{"compound": "fluorite cadmium fluoride", "space_group": "Fm-3m", "system": "under 6 GPa pressure", "method": "DFT-PBEsol", "remark": "without LO-TO splitting", "highest optical phonon frequency at Γ [cm⁻¹]": 332, "observed": "CdF2 (Fm-3m) at ambient pressure: highest zone-centre phonon = 315 cm⁻¹ (300 K, Raman scattering)"}
{"compound": "SrSO3 (strontium sulfite)", "space_group": "R3m", "method": "r²SCAN+rVV10", "theoretical band gap Eg [eV]": 3.71}
{"compound": "Li5P2Pt2", "space_group": "R-3m", "system": "wavelength: 633, thickness: 10", "method": "r²SCAN, from the optical spectrum", "plasma frequency of the conduction electrons [eV]": 4.68}
{"compound": "N3RbTi2", "space_group": "P-3m1", "method": "DFT (r2SCAN)", "magnetic moment per atom [μB/atom]": 0.00}
{"compound": "hausmannite (manganese(II,III) oxide)", "method": "DFT (r2SCAN)", "maximum local magnetic moment [μB]": 3.91, "μ_0M_s [T]": 0.00, "energy of the lowest non-ferromagnetic order relative to the ferromagnetic state [meV per magnetic atom]": -84, "observed": "ordered moment = 3.25 μB (hausmannite, for Mn, 4.7 K, octahedral B' site), saturation magnetisation = 0.274 T (body-centred tetragonal, 0 K)"}
{"compound": "LaNbO4 (lanthanum niobate)", "space_group": "I4_1/amd", "method": "r²SCAN+rVV10", "magnetic moment per atom [μB/atom]": 0.00}
{"compound": "Cu2ZnSiS4", "space_group": "Pmn21", "method": "DFT (r2SCAN)", "G [GPa]": 39, "Young's modulus [GPa]": 101}
{"compound": "La2NiTiO6", "space_group": "P21/c", "method": "DFT (r2SCAN)", "magnetic moment per atom [μB/atom]": 0.00}
{"compound": "Ag2MnP2", "space_group": "P-3m1", "method": "DFT (r2SCAN)", "Fermi velocity (RMS average) [10⁵ m/s]": 6.94, "ωp↑² − ωp↓² (↑ majority spin, ↓ minority spin) [eV²]": 12.8}
{"compound": "RbKAl2Ge2", "space_group": "P-3m1", "method": "DFT (r2SCAN)", "mass per unit volume [g/cm3]": 3.00, "formation energy ΔEcp relative to the most competing phases [meV/atom]": 43, "atomization energy per atom [eV per atom]": 2.97}
{"compound": "Mn3Zn2", "space_group": "Cmcm", "method": "DFT (r2SCAN)", "mass per unit volume [g/cm3]": 6.84, "formation energy ΔEcp relative to the most competing phases [meV/atom]": 19, "atomization energy per atom [eV per atom]": 2.61, "DOS at EF [per eV per atom]": 0.57}
{"compound": "LaNi2Si2", "space_group": "I4/mmm", "system": "lattice fixed to that of LaNi2P2", "method": "DFT-PBE", "density of electronic states g(E) within roughly 0.2 eV on either side of the Fermi level [states/eV per atom]": 0.786}
{"compound": "PbSeTe4Zn4", "space_group": "R3m", "method": "MACE-MPA-0 (machine-learned potential)", "remark": "without LO-TO splitting", "highest optical phonon frequency at Γ [cm⁻¹]": 184}
{"compound": "rock-salt SrO", "space_group": "Fm-3m", "method": "DFT-PBEsol", "G_Hill [GPa]": 59.74, "aggregate Young's modulus Y (VRH) [GPa]": 148.0, "stiffness matrix element C11 [GPa]": 184.9, "stiffness matrix element C12 [GPa]": 49.03, "stiffness matrix element C44 [GPa]": 54.81, "Poisson's ratio (Hill)": 0.238, "observed": "shear modulus = 58.7 GPa, Young's modulus = 142.3 GPa (300 K, Hill average of single-crystal elastic constants), C11 = 170 GPa (298 K), C12 = 45 GPa (NaCl type, single crystal, 298 K, adiabatic), C44 = 55.6 GPa (rocksalt), Poisson's ratio = 0.235 (isotropic average of measured elastic constants)"}
{"compound": "ZrTiO4 (zirconium titanate)", "space_group": "Pnc2", "method": "DFT (r2SCAN)", "cell volume per atom [A^3/atom]": 11.3}
{"compound": "CuNaS5Zr2", "space_group": "C2/m", "method": "r²SCAN+rVV10", "magnetic moment per atom [μB/atom]": 0.00}